DFT (r2SCAN) run on Sr2NiIr3Sn4 [P-4m2, tetragonal] finished: mean atomic volume = 22 Å³ per atom
r²SCAN+rVV10 run on Rb2PbSeS [P21/m] finished: mean atomic volume = 39 Å³ per atom
r²SCAN+rVV10 run on C14H8N2 [P21/c, monoclinic] finished: mean atomic volume = 9 Å³ per atom; vs lab value: volume = 10.44 Å³/atom (296 K, diffraction)
r²SCAN+rVV10 run on Rb3La3NpS8 [R-3m, rhombohedral] finished: mean atomic volume = 32 Å³ per atom
r²SCAN+rVV10 run on RbGaSnTe3 [Cmcm, orthorhombic] finished: mean atomic volume = 35 Å³ per atom
DFT (r2SCAN) run on NiPt3Ge4 [Pm] finished: mean atomic volume = 16 Å³ per atom
DFT (r2SCAN) run on ZrPo [P63/mmc], +0.5% uniaxial strain along [1-100] finished: mean atomic volume = 26 Å³ per atom; vs lab value: unstrained ZrPo (P63/mmc): volume = 24.30 Å³/atom (diffraction)
PET-OMAD-S (machine-learned potential) run on Be4IrTl [F-43m, cubic] finished: mean atomic volume = 11 Å³ per atom
DFT (r2SCAN) run on Sr2Ag2PBi [P3m1, trigonal] finished: mean atomic volume = 27 Å³ per atom
DFT (r2SCAN) run on Na3Hg2IrO6 [C2/m] finished: mean atomic volume = 13 Å³ per atom
DFT (r2SCAN) run on NiP4 [C2/m] finished: mean atomic volume = 16 Å³ per atom
DFT (r2SCAN) run on Rb3Li(SeO3)2 [P-3m1, trigonal] finished: mean atomic volume = 19 Å³ per atom